With HSE06, we obtain for Rb2UO2S2 [C2/m] a computed minimum direct band gap of 2.76 eV, a computed E_g^SOC of 2.40 eV and a computed direct band gap with SOC of 2.42 eV.

With HSE06, we obtain for LiSbO3 [Pnna] a computed minimum direct band gap of 4.28 eV, a computed E_g^SOC of 4.29 eV and a computed direct band gap with SOC of 4.29 eV.

With HSE06, we obtain for LaMgAsO [P4/nmm] a computed minimum direct band gap of 1.96 eV.

With HSE06, we obtain for Rb2AlH5 [P4/mmm] a computed minimum direct band gap of 3.70 eV.

Calculations on InN [F-43m] with GW (G0W0@HSE06) yield a computed minimum direct band gap of 0.61 eV, a spectral weight of the quasiparticle peak at the VBM of 0.71 and a CBM quasiparticle weight Z of 0.76. Experimentally, it has a band gap of 0.61 eV (zincblende, direct).

With HSE06, we obtain for ordered In0.75Ga0.25Sb [P-43m] a computed minimum direct band gap of 0.40 eV.

With HSE06, we obtain for C9H14N2O2 [P-1] a computed minimum direct band gap of 6.00 eV and a computed E_g^SOC of 5.93 eV.

Calculations on Ti3Sn7O20 [Cmmm] with HSE06 yield a computed minimum direct band gap of 3.73 eV.

Calculations on Tl2In3Br5 [C2/m] with r²SCAN+rVV10 yield a computed minimum direct band gap of 1.54 eV and a computed E_g^SOC of 1.43 eV.

With HSE06, we obtain for K2MgPt2O6 [C2/m] a computed minimum direct band gap of 3.95 eV, a computed E_g^SOC of 3.66 eV and a computed direct band gap with SOC of 3.85 eV.

Calculations on Rb2NiRhF6 [I4/mmm] with HSE06 yield a computed minimum direct band gap of 3.05 eV.

With HSE06, we obtain for Eu3Rh2H12 [P-3m1] a computed minimum direct band gap of 1.49 eV.

Calculations on ordered Ba0.5Ca0.5MnCl4 [P-3] with r²SCAN+U+rVV10 yield a computed minimum direct band gap of 4.61 eV.

Calculations on MgF2 [P2/m] with HSE06 yield a computed minimum direct band gap of 9.23 eV. In the lab, MgF2 (P42/mnm) shows an optical gap of 11.8 eV (single crystal, approximate one-photon absorption edge).

With HSE06, we obtain for NaCa2SbBr8 [P2/m] a computed minimum direct band gap of 3.16 eV, a computed E_g^SOC of 3.05 eV and a computed direct band gap with SOC of 3.05 eV.

Calculations on TlAc(SeO3)2 [R-3] with HSE06 yield a computed minimum direct band gap of 5.03 eV, a computed E_g^SOC of 4.67 eV and a computed direct band gap with SOC of 4.75 eV.

Calculations on BaYNiTe3 [C2/m] with HSE06 yield a computed minimum direct band gap of 1.00 eV.

Calculations on InS [P63/mmc] with HSE06 yield a computed minimum direct band gap of 1.63 eV and a computed E_g^SOC of 1.63 eV. Measurements on InS (orthorhombic, Pnnm) find a smallest direct gap of 2.58 eV (single crystal, 10 K, optical absorption) and a band gap of 1.9 eV.

Calculations on Li2BeSiSe4 [I-4] with HSE06 yield a computed minimum direct band gap of 3.58 eV and a computed E_g^SOC of 3.51 eV.

Calculations on Sr2Mg(BO3)2 [R-3m] with HSE06 yield a computed minimum direct band gap of 6.19 eV and a computed E_g^SOC of 6.19 eV. In experiments on Sr2Mg(BO3)2 (C2/m), the optical gap is 7.21 eV (single crystal, UV cut-off edge in transmission).

Calculations on Eu2ScMoO6 [P21/c] with HSE06 yield a computed minimum direct band gap of 0.08 eV.

With HSE06, we obtain for ordered K1.5Na0.5SO3 [P-3m1] a computed minimum direct band gap of 6.39 eV and a computed E_g^SOC of 6.19 eV.

Calculations on CdTcO4I [C2/m] with HSE06 yield a computed minimum direct band gap of 2.19 eV, a computed E_g^SOC of 2.12 eV and a computed direct band gap with SOC of 2.12 eV.

Calculations on RbLiCdO2 [C2/m] with HSE06 yield a computed minimum direct band gap of 2.69 eV and a computed E_g^SOC of 2.64 eV.

Calculations on ordered Ba0.75Sr0.25Po [Cmmm] with r²SCAN+rVV10 yield a computed minimum direct band gap of 1.75 eV and a computed E_g^SOC of 1.02 eV.

Calculations on RhTa13O34 [P-1] with HSE06 yield a computed minimum direct band gap of 3.46 eV.

Calculations on monoclinic NaVO(PO4) with HSE06 yield a computed minimum direct band gap of 2.98 eV.

Calculations on ZrTe2Br2 [C2/m] with HSE06 yield a computed minimum direct band gap of 0.82 eV, a computed E_g^SOC of 0.71 eV and a computed direct band gap with SOC of 0.77 eV.

With HSE06, we obtain for RbCaMnCl5 [C2/c] a computed minimum direct band gap of 5.67 eV.

With HSE06, we obtain for AgCd2GaSe4 [Cm] a computed minimum direct band gap of 0.67 eV, a computed E_g^SOC of 0.64 eV and a computed direct band gap with SOC of 0.64 eV. Experiment gives AgCd2GaSe4 (phase not stated) a band gap of 1.7 eV (293 K, approximate value). Experiment gives AgCd2GaSe4 (Pmn21) a band gap of 1.7 eV (293 K, optical absorption edge).

Calculations on V2O3 [Iba2] with HSE06 yield a computed minimum direct band gap of 2.37 eV. In experiments on V2O3 (C2/c), the band gap is 0.6 eV (at an unstated temperature).

With HSE06, we obtain for BaReO4 [I41/a] a computed minimum direct band gap of 2.04 eV.